Within DFT-PBEsol, Ba3Ag2P4 (C2/m) is found to have a volume of 24 Å³/atom. Experiment gives C (Fd-3m) a volume of 5.67 Å³/atom (313 K, diffraction). Within DFT-r2SCAN, cubic C (Fd3̄m) is found to have a volume of 6 Å³/atom. When Nb3Ir (Pm-3n) is measured, the volume is 16.89 Å³/atom (diffraction). Within MACE-MPA-0 (machine-learned potential), Nb3Ir (Pm-3n) is found to have a volume of 17 Å³/atom. Within DFT-HSE06, Sc2Ag3 (I4/mmm) is found to have a volume of 19 Å³/atom. Within r²SCAN+rVV10, the random-alloy phase of La₀.₅Pb₀.₅S (Fm3̄m) is found to have a volume of 27 Å³/atom. IBr3Cl2 (C2/c) was studied in r²SCAN+rVV10, where its volume equals 32 Å³/atom. Within r²SCAN+rVV10, triclinic Hg₄SiO₄ (P1̄) is found to have a volume of 17 Å³/atom. orthorhombic PbLu₂Se₄ (Pnma) was studied in r²SCAN+rVV10, where its volume equals 26 Å³/atom. Within r²SCAN+rVV10, monoclinic C₁₂H₁₇NO₄S (P2₁) is found to have a volume of 9 Å³/atom. Within DFT-HSE06, monoclinic Zn₂Ge₂P₃Sb (C2) is found to have a volume of 22 Å³/atom. triclinic Si₆CSn₄Ge (P1) (under 6 GPa pressure) was studied in DFT-r2SCAN, where its volume equals 21 Å³/atom. Within DFT-PBEsol, cubic Ru₇Co (Fm3̄m) (ε_biax = -1.6% in the (001) plane) is found to have a volume of 13 Å³/atom. Within WC, hexagonal LuAu₂ (P6/mmm) (uniaxial [0001] strain of +3.6%) is found to have a volume of 21 Å³/atom. monoclinic Pt₇Al₃ (C2/m) was studied in MACE-MPA-0 (machine-learned potential), where its volume equals 15 Å³/atom. monoclinic CsK₂Cr₃Te₆ (C2/m) (NM calculation) was studied in DFT-r2SCAN, where its volume equals 27 Å³/atom. cubic HfOsCoGa (F4̄3m) was studied in DFT (LDA), where its volume equals 14 Å³/atom.